Computed values

Formula  Symmetry  System  Theory  Remark  Result  experimental value
orthorhombic NaCdAs  Pnma  -  the RPA on formation and cohesion (on r2SCAN's orbitals)  -  E_coh (RPA) 2.09 eV/atom; ΔE_f^RPA -0.48 eV/atom  -
tetragonal CoRhPt2  P4mm  -  r2SCAN  -  Co 3d electron count per atom (filled states) 7.6; E_F-referenced center of mass of the occupied Co 3d partial DOS -3.03 eV; Rh 4d electron count per atom (filled states) 8.2; E_F-referenced center of mass of the occupied Rh 4d partial DOS -2.86 eV; Pt 5d electron count per atom (filled states) 9.0; E_F-referenced center of mass of the occupied Pt 5d partial DOS -3.47 eV  -
orthorhombic Ba2BiAs2  Immm  -  r2SCAN+rVV10  -  stiffness matrix element C44 17.4 GPa; stiffness matrix element C55 36.4 GPa; stiffness matrix element C66 10.8 GPa  -
triclinic SrCaMn(PO4)2  P-1  -  HSE06  -  maximum absolute site-projected moment within Mn spheres 4.16 Bohr magnetons  -
triclinic (NH4)2TiP4O13  P-1  -  r2SCAN+rVV10  -  pressure derivative of the band gap 39.5 meV/GPa; calculated band-gap deformation potential dE_g/d ln V -1.08 eV; calculated direct-gap volume deformation potential a_V -1.06 eV; modulus of hydrostatic compression 27.4 GPa  -
monoclinic MgV2O4  Cm  -  r2SCAN+U  without LO-TO splitting  maximum zone-center phonon frequency (no LO-TO splitting) 685 cm⁻¹  -
tetragonal Ca2ScRh5B2  P4/mbm  -  r2SCAN  -  ⟨q_Bader⟩(Ca) 1.32 e; ⟨q_Bader⟩(Sc) 1.53 e; ⟨q_Bader⟩(Rh) -0.81 e; ⟨q_Bader⟩(B) -0.06 e  -
triclinic tungsten thiotetrachloride  P-1  at 0.5 GPa  r2SCAN+D3(BJ)  -  a 5.988 angstrom; b lattice parameter 6.821 angstrom; unit cell dimension c 8.100 angstrom; mass density 3.973 g/cm³; avg. NN distance r_NN 2.227 angstrom; shortest bond length from S to its first coordination sphere 2.082 angstrom  WSCl4 (P-1): a = 6.092 Å (single crystal, single-crystal X-ray diffraction, on the paper's own axes); WSCl4 (P-1) at ambient pressure: density 3.76 g/cm³ (single crystal, X-ray density, X-ray diffraction)
triclinic Gd6CoCl10  P-1  -  r2SCAN+rVV10 and HSE06  -  static dielectric constant ε_0 8.6  -
hexagonal Sr2Rh3Sb  P63/mmc  -  r2SCAN  -  compression modulus 103 GPa  -
CdZn3S3Se  R3m  -  PBEsol  without LO-TO splitting  maximum zone-center phonon frequency (no LO-TO splitting) 336 cm⁻¹  -
orthorhombic Ba2TiS4  Pnma  F_S, site 4c at 0.19 0.25 0.4  r2SCAN+rVV10 with HSE06 band edges  further charges may be stable  PL band width W(300 K) for hole capture by the 0 state 0.43 eV  -
(001)-oriented triclinic Pb2HgCrO6 surface  P-1  top layer O, then PbO, from the bulk band edges  HSE06  -  surface ionisation energy 6.95 eV  -
triclinic Sc2NbO5  P1  -  r2SCAN  -  mass density 4.61 g/cm³; formation energy with respect to competing phases 89 meV atom⁻¹; cohesive energy E_c 6.98 eV/atom  -
trigonal CaTiVCoCu  P-3m1  -  r2SCAN  the magnetic order is undecided  total magnetic moment per atom 0.00 μ_B/atom  -
Nd3NiAlS7  P63  -  r2SCAN and HSE06  signs depend on the cell's orientation  piezoelectric coefficient d14 -1.2 pC/N; piezoelectric coefficient d15 2.7 pC/N; piezoelectric coefficient d31 8.6 pC/N; piezoelectric coefficient d33 -22.0 pC/N  -